Calculated properties

We ran DFT-PBEsol on MnNi5 (space group Cmmm) and found that its minimum optical phonon frequency ω_min at the Γ point (imaginary modes negative) is 192.1 cm-1. When rock-salt GaTe (space group Fm-3m) (-3% uniaxial strain along [111], other dimensions held) is calculated with DFT-HSE06 (remark: without LO-TO splitting), the top zone-centre optical mode is 93 cm-1. As measured, unstrained GaTe (C2/m) has a highest zone-centre phonon of 284 cm⁻¹ (Raman scattering). When CuMoBr6 (space group R-3) is calculated with r2SCAN+U+rVV10, the site-projected magnetic moment of Cu is -0.50 μB, the site-projected magnetic moment of Mo is 2.04 μB and the site-projected magnetic moment of Br is -0.15 μB. We ran r2SCAN+rVV10 on 3R-MoS2 (space group R3m) and found that its bulk elastic modulus is 58 GPa. When MoS2 (R3m) is measured, the bulk modulus is 49 GPa (3-layer polytype, powder, 300 K, synchrotron X-ray diffraction). We ran r2SCAN with HSE06 band edges on N on Si's site in Ca3SiO (space group Imma) (in the growth that favours it most) and found that its defect formation energy E^f for a mid-gap Fermi level is 2.39 eV. When Ni2BeSi2 (space group P-3m1) (double counting: fixed, bands: pbesol, kelvin: 600) is calculated with PBEsol+DMFT at 600 K with a fixed double counting, paramagnetic, the DMFT bandgap Eg in the PM phase is 0.0 eV, the DMFT mass enhancement is 1.10, the Sommerfeld parameter γ per f.u. in dynamical mean-field theory (DMFT) is 2.7 mJ/(mol K²), the largest PM-state long-lived site magnetic moment along one axis calculated with DMFT is 0.01 μB and the max. local √⟨m_z²⟩ (DMFT) is 0.93 μB. When CoRuSe4 (space group P21/c) is calculated with r2SCAN + SOC, the m_orb(Co) for M ∥ b is 0.050 μB. When NbVPt2 (space group Cmmm) is calculated with DFT-r2SCAN, the electric field gradient Vzz at Nb is 1.98 ×10²¹ V/m², the Nb NQCC (absolute value) is 15.3 MHz, the highest nuclear quadrupole resonance frequency of niobium is 2.51 MHz and the electric field gradient Vzz at V is 1.69 ×10²¹ V/m². We ran DFT-r2SCAN on AuIn2Sn2Sb (space group P2/m) (1/1 superlattice) and found that its average distance between In and its 3 nearest neighbours is 2.954 angstrom and its average distance between Sn and its 3 nearest neighbours is 2.949 angstrom. We ran DFT-PBEsol on Ag2CdZn3Ga2S8 (space group P1) (+3% strain applied along the [010] axis) and found that its hole effective mass (harmonic mean over directions) is 0.447 m_e, its energy relative to the unstrained structure is 3.946 meV per atom and its axial stress under uniaxial loading (tensile positive) is 2.142 GPa. We ran r2SCAN+rVV10 on VSBr (space group P2_1/m) and found that its site-projected magnetic moment of V is 1.72 μB and its site-projected magnetic moment of S is -0.09 μB. When SrCuAu4Zn2 (space group R-3m) is calculated with DFT-r2SCAN, the unscreened Drude plasma energy is 5.82 eV, the minimum unscreened plasma energy over polarizations is 3.10 eV, the localized surface plasmon resonance quality factor −ε1/ε2 at 633 nm is 0.85, the fraction of incident sunlight absorbed by an opaque specimen is 27 %, the VLT (10 nm film) is 27 % and the hyperbolic bandwidth is 0.00 eV. When a niobium atom occupying a tantalum site (Nb_Ta) in a-Ta28.57O71.43 (at.%) is calculated with DFT-HSE06 (remark: this method missed its lab check; a learned potential made the glass; often inside a band), the 1σ site-to-site variation in the vertical trap level above EV, charge state change 0 to -1 is 0.14 eV. When CrFe2B12 (space group Pnnm) (double counting: fixed, bands: r2scan, kelvin: 600, wavelength: 5000) is calculated with r2SCAN+DMFT at 600 K with a fixed double counting, the band gap in the paramagnetic state (DMFT optics) is 0.0 eV, the 5000 nm optical reflectivity within DMFT is 79 %, the absorption coefficient at a wavelength of 5000 nm from dynamical mean-field theory is 20.7 per μm, the ∫σ_DMFT(ω)dω/∫σ_band(ω)dω for ħω below 0.5 eV is 102 %, the flat-surface solar absorptivity calculated by DMFT is 56 % and the daylight transmittance of a 10 nm film of the metal from dynamical mean-field theory is 28 %. We ran r2SCAN+U+rVV10 on LiCoBr3 (space group Ama2) and found that its CBM effective mass is 10.00 m_e. We ran DFT-r2SCAN on Sr5(AsO4)3F (space group P6_3/m) and found that its ΔHf is -2.66 eV/atom. We ran DFT-HSE06 on a palladium atom occupying a zirconium site (Pd_Zr) in a-Zr33.33O66.67 (at.%) (mean value for the sites sampled) (remark: this method missed its lab check; a learned potential made the glass) and found that its vertical level position in the gap measured from EV, charge change +1 to 0 is 2.48 eV, its vertical transition level (+1 → 0), depth below the conduction band minimum is 2.73 eV, its vertical level position in the gap measured from EV, charge change 0 to -1 is 3.35 eV, its vertical transition level (0 → -1), depth below the conduction band minimum is 1.86 eV, its vertical level position in the gap measured from EV, charge change -1 to 0 is 0.50 eV and its vertical transition level (-1 → 0), depth below the conduction band minimum is 4.71 eV. We ran DFT-r2SCAN on Ba3Mg2Ag4 (space group C2/m) and found that its C_abs/V of a small sphere in water (400–700 nm) is 41 μm²/μm³ and its C_abs/V of a small sphere in water (700–1350 nm) is 5.6 μm²/μm³. We ran DFT-r2SCAN on VFe6Al5 (space group C2/m) and found that its net spin moment is 0.00 μB/atom. We ran DFT-r2SCAN on V12Sn3As (space group Pmmm) and found that its net spin moment is 0.00 μB/atom. When a random alloy of Fe0.75Al0.25F3 (space group R-3c) is calculated with r2SCAN+U, the mean nearest-neighbor Fe–F bond distance is 1.93 angstrom and the mean nearest-neighbor Al–F bond distance is 1.82 angstrom. We ran r2SCAN + SOC on VPd9Cu2 (space group P4/mmm) and found that its MCA constant is 0.13 MJ/m³ and its magnetic anisotropy energy (MAE) is 0.13 meV per magnetic atom. When K2NiF4-type Ba2RuO4 (space group I4/mmm) is calculated with DFT-r2SCAN, the ΔHf is -2.26 eV/atom. When SrMg2Bi2 (space group I4/mmm) (+2% isotropic strain within the (001) plane) is calculated with PBEsol+D3, the minimum optical phonon frequency ω_min at the Γ point (imaginary modes negative) is 54.75 cm-1. When CaGe4O9 (space group C2) is calculated with DFT-HSE06, the calculated minimum vertical band gap is 5.135 eV. We ran PBEsol+DMFT on columbite titania and found that its long-time d-shell moment in the paramagnet (maximum over sites) is 0.000 μB and its largest equal-time local magnetic moment of any d shell is 1.156 μB. We ran DFT-HSE06 on Ce5Zr2O12 (space group C2/m) and found that its calculated Eg (direct) is 0.23 eV. When Ba2CuGa (space group R3m) is calculated with r2SCAN+rVV10, the Ga NQCC (absolute value) is 3.59 MHz and the highest nuclear quadrupole resonance frequency of gallium is 1.79 MHz. When NaCd2F5 (space group Cmcm) is calculated with DFT-HSE06, the calculated Eg (direct) is 5.63 eV and the calculated band gap in the presence of spin-orbit coupling is 5.43 eV. When 1T-tin(IV) selenide (space group P-3m1) ([11-20]–[1-100] shear strain: +1.5%) is calculated with r2SCAN+D3(BJ), the minimum optical phonon frequency ω_min at the Γ point (imaginary modes negative) is 122.0 cm-1. When SrBiO3 (space group R-3) is calculated with DFT-HSE06, the ΔHf is -1.77 eV/atom. When electrons in CuAu-ordered Ga2AsP (space group P-4m2) is calculated with HSE06 + SOC, the maximum PF/τ at 300 K is 19 ×10¹⁰ W/(m K² s), the maximum PF/τ at 600 K is 66 ×10¹⁰ W/(m K² s) and the maximum PF/τ at 900 K is 130 ×10¹⁰ W/(m K² s).